1. B2 nickel monoaluminide (No. 221), dilute Zr solute: r2SCAN meta-GGA (remark: it replaces Al) heat of solution at saturation 0.97 eV, change of volume 10.7 Å³ per solute atom
2. hexagonal LaIr (No. 194): r2SCAN meta-GGA wavelength (dip in reflectance) 660 nm, reflectance (dip in reflectance) 42 %
3. rhombohedral ordered CaHg₀.₇₅Cd₀.₂₅ (No. 166): r2SCAN meta-GGA reflectance (450 nm) 54 %, reflectance (550 nm) 58 %, reflectance (633 nm) 69 %, reflectance (650 nm) 69 %
4. monoclinic Cs₂Ga₂As₂O (No. 12): PBEsol+D3 volume 25.6 Å³/atom
5. orthorhombic Sc₆Pt₅Zn (No. 71): r2SCAN meta-GGA mean Bader charge (Sc) 1.65 e, mean Bader charge (Pt) -1.85 e, mean Bader charge (Zn) -0.65 e
6. phase Pi (Al₃Si₂O₇(OH)₃): r2SCAN meta-GGA elastic constant (C11) 254 GPa, elastic constant (C12) 78.8 GPa, elastic constant (C13) 82.4 GPa, elastic constant (C22) 292 GPa, elastic constant (C23) 59.4 GPa, elastic constant (C33) 276 GPa
7. a-GaGeSe (atomic ratio Ga:Ge:Se = 13:25:62): r²SCAN+rVV10 (remark: a learned potential made the glass; this method failed its lab check; its conductivities tend to be low) Allen-Feldman thermal conductivity (600 K) 0.186 W/(m K)
8. CdCl2 (R-3m): HSE06 hybrid DFT computed band gap 4.92 eV; vs lab value: band gap = 6.4 eV (single crystal, near-normal-incidence reflectance)
9. Hf2Mn3Ga (R-3m), at 20 GPa: r2SCAN meta-GGA computed band gap 0.00 eV
10. rhombohedral RbHoS₂(0001)/tetragonal SnF₄(001) interface: r²SCAN+rVV10 work of separation 0.589 J/m², shortest distance across 2.81 Å, interface dipole -5.39 eV
11. monoclinic molybdenum tris(metaphosphate) (No. 9): r²SCAN+U electrons per atom (filled shells, Mo 4d) 4.0, band centre from the valence band top (filled shells, Mo 4d) -2.53 eV, electrons per atom (filled shells, P 3p) 1.0, band centre from the valence band top (filled shells, P 3p) -7.00 eV, electrons per atom (filled shells, O 2p) 4.9, band centre from the valence band top (filled shells, O 2p) -4.52 eV
12. hexagonal Hf₄PN₃ (No. 194): r2SCAN meta-GGA field gradient Vzz (P) 1.23 ×10²¹ V/m², field gradient's asymmetry (P) 0.00